| crystal | symmetry | theory | result | lab value |
|---|---|---|---|---|
| TiNb3S6 | P6322 | PBE | density 4.74 g/cm³; energy above competing phases -18 meV/atom; cohesive energy 5.74 eV/atom; states at Fermi level 0.51 per eV per atom | - |
| Sc2OsGa | P4/mmm | r2SCAN | formation energy -0.64 eV per atom | - |
| gold Σ = 11 (113) coincidence-site-lattice boundary containing hafnium | - | VASP (PBEsol) | boundary energy 0.152 J/m²; work of separation 2.36 J/m²; segregation energy of the least bound solute -0.021 eV; boundary expansion 0.513 Å | - |
| Heusler ScCu2In | Fm-3m | LDA | volume 15.2 Å³ per atom | volume 16.09 Å³/atom (diffraction) |